First-principles data

Cs2NaFe(CN)6 (P21/c) | r2SCAN | volume: 19.6 Å³/atom [experiment: volume = 19.83 Å³/atom (diffraction)]
BaPd2Ge2 (Cmcm) | r2SCAN | volume: 23.3 Å³/atom